DFT results

At the HSE level, K2EuBr4 in Pbam, No. 55 shows a calculated band gap of 3.23 eV.
At the HISS level, Pt3Rh2Al in Cmmm, No. 65 shows a calculated band gap of 0.00 eV.
At the r²SCAN level, AgTaO3 in Pnma, No. 62 shows a calculated band gap of 2.32 eV.
According to HSEsol, BaCu2 in Cmmm, No. 65 has a calculated band gap of 0.00 eV.
At the HSE level, C12H17PS in P1, No. 1 shows a calculated band gap of 4.41 eV.
At the r²SCAN level, Y3Al in P63/mmc shows a calculated band gap of 0.00 eV.
At the r²SCAN+U level, Ca6VO8 in Fm-3m, No. 225 shows a calculated band gap of 1.11 eV.
According to GGA-PBEsol, Nb2MnIn in P4/mmm, No. 123 (ε_biax = -0.5% in the (001) plane) has a calculated band gap of 0.00 eV.
At the HSE level, La2TiS5 in Pnma, No. 62 shows a calculated band gap of 1.64 eV.
According to optB86b-vdW, tetragonal BaNi2As2 in I4/mmm, No. 139 has a calculated band gap of 0.00 eV. When it is measured, the band gap is 0 eV (metallic, no gap).
According to GLLB-SC, MgZn4Te5 in I-4, No. 82 has a calculated band gap of 2.39 eV.
According to HSE, CuZr2 in C2/m, No. 12 (at 7.5 GPa) has a calculated band gap of 0.00 eV. In experiments on CuZr2 (I4/mmm) at ambient pressure, the band gap is 0 eV (a metal, no gap).
At the HSE level, Ba2La3Cr3Ti2O15 in Cmmm, No. 65 shows a calculated band gap of 2.89 eV.
According to HSE, C8H18N10S2 in P-1, No. 2 has a calculated band gap of 3.33 eV.
At the DSH level, HfZr3O8 in R-3m, No. 166 shows a calculated band gap of 5.98 eV.
According to SCAN, RbMgCuTe2 in I-4m2, No. 119 (+3% strain along [110], no Poisson relaxation) has a calculated band gap of 1.87 eV.